Computed values

PET-OMat-S (machine-learned potential) predicts that orthorhombic intermetallic CrAu₂ in #62 (external pressure of 12 GPa) has a volume of 15 Å³ per atom.

r²SCAN predicts that orthorhombic intermetallic HfZrCo in #46 has a single-crystal elastic constant C11 of 192 GPa, a single-crystal elastic constant C12 of 64.0 GPa, a single-crystal elastic constant C13 of 63.4 GPa, a single-crystal elastic constant C22 of 173 GPa, a single-crystal elastic constant C23 of 146 GPa and a single-crystal elastic constant C33 of 172 GPa.

r2SCAN+rVV10 with HSE06 band edges predicts that Fm-3m Co2MnSi(110) on P63/m Si3N4(10-10) (remark: this method failed a lab check: a barrier's change between two metals on one substrate) has an E_c − E_F at the interface of 3.75 eV and an E_F − E_v at the interface of 2.04 eV.

r²SCAN gives Ca4Zn3F14 in P-62m (remark: signs depend on the cell's orientation) a linear electro-optic coefficient r11 of -1.55 pm/V.

HSE predicts that monoclinic Hg₃Bi₂S₂Cl₈ in #12 has a theoretical E_g of 4.0 eV. Experimentally, it has a band gap of 3.26 eV (optical measurement).

r²SCAN gives orthorhombic intermetallic Cu₂PtSn in #59 a volume of 15 Å³ per atom.

r²SCAN gives tetragonal LaPd₄P₂ (lanthanum palladium phosphide) in #136 a ΔE_f of -0.9 eV/atom.

r2SCAN + spin-orbit coupling gives orthorhombic Ga₂Te₅ (gallium telluride) in #36 an E_g (r2SCAN+SOC) of 0.86 eV. In the lab, Ga2Te5 (I4/m) shows a smallest direct gap of 1.36 eV (film, optical absorption corrected for scattering).